Q: What does rev-vdW-DF2 give for Br4PtTl2 [I4/m]?
A: The atomic volume is 35.2 Å^3/atom.

Task: estimate the PBE result for GeLi2Mg [F-43m].
Answer: E_f -0.34 eV atom⁻¹

Task: estimate the PBEsol result for Ac3In [Pm-3m].
Answer: atomic volume 36.0 Å^3/atom

When LiF (Fm-3m) at ambient pressure is measured, the volume is 8.17 Å³/atom (diffraction).
Q: What does WC give for LiF [Fm-3m] (at 12 GPa)?
A: The atomic volume is 7.3 Å^3/atom.

Task: estimate the PBEsol with the coupling to phonons result for CuSiSr [P-6m2].
Answer: Sommerfeld coefficient 5.25 mJ/(mol K²)

Task: estimate the PBE result for Sc3Te [Pm-3m].
Answer: ρ 4.80 g cm⁻³, signed distance to the hull of all other phases (positive above) 216 meV atom⁻¹, crystal binding energy relative to isolated atoms 4.10 eV atom⁻¹ and electronic density of states at the Fermi level N(EF) 1.08 per eV per atom

Task: estimate the r2SCAN result for Li2Rh2Y [I4/mmm].
Answer: E_f -0.24 eV atom⁻¹

Q: What does r2SCAN give for Ir6TmW [Fm-3m]?
A: The ρ is 20.77 g cm⁻³ and the electronic density of states at the Fermi level N(EF) is 0.437 per eV per atom.

Q: What does G0W0 with spin-orbit coupling give for AsLiTe2 [Cc]?
A: The calculated Eg is 0.61 eV.

Q: What does LDA give for PtRhCu2 [I-4m2] (remark: doubtful: it includes the strain energy of another functional's geometry)?
A: The E_f is 0.03 eV atom⁻¹.

Q: What does PET-OMAD-S (machine-learned potential) give for HfPtSi [F-43m]?
A: The GH is 59.65 GPa, the Hill Young's modulus EH is 158.7 GPa, the elastic constant C11 is 217.9 GPa, the elastic constant C12 is 124.3 GPa, the elastic constant C44 is 70.11 GPa and the Poisson's ratio (Voigt–Reuss–Hill average) is 0.330.

Task: estimate the HSE06 result for Sn2OClF [Cmme].
Answer: calculated Eg 2.58 eV

Q: What does r2SCAN give for AlCa2CoO5 [P1]?
A: The E_f is -2.72 eV atom⁻¹.

Q: What does r2SCAN give for F2Na3Sb [P-3m1]?
A: The net spin moment is 0.00 μ_B/atom.

Measurements on Y2GeO5 (C2/c) find a volume of 14.09 Å³/atom (300 K, diffraction).
Task: estimate the r2SCAN result for Y2GeO5 [C2/c].
Answer: atomic volume 14.1 Å^3/atom

Q: What does PBEsol give for YRh3Al [Pm-3m]?
A: The min. optical phonon freq. at Γ (imag. as negative) is -106.4 1/cm.

Task: estimate the HSE06 result for CLiY [P4/nmm].
Answer: calculated Eg 0.00 eV

Q: What does r2SCAN give for Al2Fe2Y [I4/mmm]?
A: The ρ is 4.91 g cm⁻³, the crystal binding energy relative to isolated atoms is 4.25 eV atom⁻¹ and the electronic density of states at the Fermi level N(EF) is 0.57 per eV per atom.

Q: What does r2SCAN give for CaGdZr3N5 [R3m]?
A: The compression modulus is 203 GPa.

Task: estimate the PBE+D3(BJ) result for an ultrathin sheet of rhombohedral tungsten disulphide (3-layer).
Answer: energy of cleavage 0.58 J/m²

In experiments on AsNbSi (P4/nmm), a = 3.491, c = 7.899 Å (diffraction).
Q: What does PBEsol give for AsNbSi [P4/nmm]?
A: The cell length a is 3.475 Å, the lattice parameter c is 7.874 Å, the ρ is 6.842 g cm⁻³, the mean nearest-neighbour distance is 2.595 Å, the minimum first-shell coordination distance d_min of Nb is 2.653 Å and the maximum first-shell bond length around niobium is 2.811 Å.

Q: What does PET-MAD-S 1.6 (machine-learned potential) give for an ultrathin sheet of nickel dioxide?
A: The min. optical phonon freq. at Γ (imag. as negative) is 522.4 1/cm.

Q: What does PBE+D3(BJ) give for a sheet of WReSe4 [P-1] (1 layer)?
A: The near-Fermi-level density of states (DOS, window half-width ≈ 0.2 eV) is 0.253 states/eV per atom.

Task: estimate the r²SCAN+rVV10 result for manganese trichloride [R-3c].
Answer: atomic volume 21.1 Å^3/atom